Calculated properties

Calculations on free carriers (electrons) in tetragonal BiOSe (I4/mmm, no. 139) with r2SCAN+SOC (remark: The undoped crystal's own electrons and holes change the coefficient by 10 μV/K or more up to 10¹⁸ per cm³ at 600 K and up to 10¹⁹ at 900 K, and the second set's often at heavier doping and lower temperature too. Those values hang on the gap, and on giving electrons and holes the same relaxation time. r2SCAN usually makes a gap too narrow. HSE06 gives these bands a gap of 0.86 eV) yield a thermopower at 300 K for a doping level of 1e+18 cm⁻³ of -468 uV/K, a thermopower at 300 K for a doping level of 1e+19 cm⁻³ of -275 uV/K, a thermopower at 300 K for a doping level of 1e+20 cm⁻³ of -109 uV/K and a thermopower at 300 K for a doping level of 1e+21 cm⁻³ of -26 uV/K. Calculations on La16In14SnRuO48 (P-1) (pH: 7) with a Pourbaix diagram (r2SCAN, with tabulated energies of ions and oxides) yield a Pourbaix decomposition energy at pH 7 and 1.23 V of 0.23 eV/atom, a fraction of non-O, non-H atoms dissolved or released as gas at pH 7 and 1.23 V of 50 % and a volume of O-bearing solid corrosion products normalized to the volume of material consumed (pH 7, 1.23 V) of 0.9.